compound	space group	system	theory	remark	result	measured
C1 Ga1 N1 Si1 (01-18) surface	#160	-	r2SCAN	-	surface energy 2.68 J/m2	-
In3 Mg3 Ni2 Pd1	#189	-	r2SCAN	-	reflectance (450 nm) 60 %; reflectance (550 nm) 54 %; reflectance (633 nm) 54 %; reflectance (650 nm) 55 %	-
chalcopyrite CuInS2	I-42d	Hf substituting for In, 1 in 8	HSE06	-	calculated widest gap near the Fermi level 1.333 eV; calculated gap between filled and empty levels 0.000 eV	undoped CuInS2 (chalcopyrite, I-42d): band gap = 1.55 eV (single crystal, optical absorption)
InScTe	P4/nmm	-	PBEsol	-	density of states within about 0.4 eV of the Fermi level 0.757 states/eV per atom; highest zone-centre vibration of the computed cell 254.1 cm⁻¹	-
brownmillerite Sr2In2O5	Ima2	-	r2SCAN	-	bulk over shear modulus 2.40; longitudinal sound speed 5.48 km/s; transverse sound speed 2.83 km/s; mean sound speed 3.17 km/s; Debye temperature 378 K; minimum lattice thermal conductivity 0.99 W/(m K)	-
Ca2 K2 O12 S3	#198	-	r²SCAN+SOC	-	valence spin splitting 2 meV; conduction spin splitting 0.00 meV	-
C10H6CdN10O6	C2/c	-	r²SCAN+rVV10	-	shear modulus 7.4 GPa; Young's modulus 19.7 GPa; Poisson ratio 0.33; density 2.15 g/cm³; hydrostatic bulk modulus 18.7 GPa; universal anisotropy index 1.4	-
Fe1 Pd3 Pt4	#139	-	r2SCAN	-	reflectance (450 nm) 68 %; reflectance (550 nm) 70 %; reflectance (633 nm) 73 %; reflectance (650 nm) 73 %	-
Ccce AuSn4(110)/Cmcm TlI(001)	-	-	r²SCAN+rVV10	this method failed a lab check: work of separation	work of separation 0.454 J/m²	-
NaIn2I3	Immm	-	PBEsol	-	bulk modulus 18 GPa	-
Ba4PtGa4	P42/nmc	-	r2SCAN	-	field gradient Vzz (Ba) -3.78 ×10²¹ V/m²; field gradient's asymmetry (Ba) 0.97; quadrupole coupling size (Ba) 21.6 MHz; highest NQR line (Ba) 12.4 MHz; field gradient Vzz (Ga) -2.94 ×10²¹ V/m²; field gradient's asymmetry (Ga) 0.48	-
Au1 Ir5	#123	-	LAK	-	calculated band gap 0.00 eV	-
AgNiFeF6	P-31c	-	r²SCAN+U	-	distance to the next valence band of its spin 0.00 eV	-
S1 Se1 Si1	#6	-	rev-vdW-DF2	-	volume 23.0 Å³/atom	-
K3SbO3	P213	-	r2SCAN	-	electronic permittivity 2.89; ionic permittivity 4.14; refractive index 1.70; birefringence 0.000; reflectance below the gap 0.067; electronic polarisability 13.5 Å³ per formula unit	-
Pd2 Pt5 Zn2	#12	-	r2SCAN	-	states at Fermi level with spin-orbit coupling 0.84 per eV per atom	-
Fm-3m Xe(111) on P-3m1 CaMg2As2(0001)	-	-	r²SCAN+rVV10	-	work of separation 0.172 J/m²; shortest distance across 3.37 Å; interface dipole -0.867 eV	-
chalcopyrite CdSnSb2 (001) surface	-	terminated by a half-occupied layer of Sb, with CdSn beneath	r²SCAN+rVV10	-	outer atoms move out from slab middle (Sb) 0.12 Å	-
Bi1 La1 Mg1 O6 Ti1 (10-14) surface	#146	-	r2SCAN	-	surface energy 1.15 J/m2	-
SrNiPdO4	Imma	-	r²SCAN+U	-	electron density of states mass 0.62 m_e; effective density of conduction states at 300 K 1.2e+19 per cm³; distance to the next conduction band of its spin 0.34 eV; distance to the conduction bottom of the other spin 0.05 eV; hole mass 1.5 m_e; hole density of states mass 1.2 m_e	-
C2 N2 O1 Sc6	#12	-	r2SCAN	-	elastic constant (C44) 109 GPa; elastic constant (C55) 126 GPa; elastic constant (C66) 118 GPa; elastic constant (C15) 7.9 GPa; elastic constant (C25) -10.5 GPa; elastic constant (C35) 0.1 GPa	-
Cu3 Pd1 Ti2	#15	-	r2SCAN	-	mean Bader basin volume (Ti) 10.6 Å³; mean Bader basin volume (Pd) 18.8 Å³; mean Bader basin volume (Cu) 13.9 Å³	-
F5 Mo1 O2	#71	-	r²SCAN+rVV10	-	energy above hull 210 meV/atom; cohesive energy 3.99 eV/atom; density 3.07 g/cm³	-
crystalline NbRe/a-ZrO2 interface	-	-	r2SCAN	a learned potential made the glass	work function of the parted electrode 4.499 eV; unrelaxed work of separation 3.295 J/m²	-
Li31 Mg8 Mn7 N28	#1	-	r2SCAN	-	calculated band gap 0.00 eV	-
epsilon-Cu3Sn	Pmmn	-3.6% biaxial strain in the (010) plane	r2SCAN	-	volume 13.7 Å³/atom	unstrained Cu3Sn (Pmmn): volume = 14.05 Å³/atom (diffraction)
Mo2 O8 Pm1 Tl1	#126	-	r2SCAN	-	nearest neighbours (Mo–O) 1.77 Å; nearest neighbours (Pm–O) 2.44 Å; nearest neighbours (Tl–O) 3.01 Å	-
ordered CaSe0.2S0.8	#12	Cl_S, atomic position 4i: 0.4, 0, 0.1	r²SCAN with HSE06 band edges	-	transition level above valence band (+1/0) 3.18 eV; transition level below conduction band (+1/0) 0.05 eV	-
Mg8 N16 Sn7 Ti1	#166	-	r2SCAN	-	bulk modulus 181 GPa	-
Cd1 Mg1 P4 Si2	#82	-	r2SCAN	-	static dielectric constant 11.0	-
La2 N4 Sc1 Zr1	#10	-	r2SCAN	99% if the elements aren't told apart	share of the equilibrium shape on its main form of face 66 %	-
Ag2 Mg1 Se4 Sn1	#121	-	r²SCAN+rVV10	-	formation energy -0.55 eV/atom	-